crystal & symmetry & experiment & method & atomic volume [Å3/atom] \\
\hline
AgInTeSe & Cc & - & r²SCAN+rVV10 & 30.4 \\
Rb2PdO2 & Cmc21 & - & HSE06 & 18.4 \\
Ru2Ag & P63/mmc & - & optB88-vdW & 15.3 \\
PbRhO3 & P63/mmc & - & vdW-DF2 & 15.0 \\
ReSbO6 & Fm-3m & - & r²SCAN & 13.6 \\
Cu3Mo2O10H2 & P21/c & volume 12.34 Å³/atom (diffraction) & r²SCAN & 12.3 \\
HfBa2Se4 & P21/m & - & r²SCAN & 33.8 \\
Ta4Zr2C3P3 & C2/c & - & r²SCAN & 14.1 \\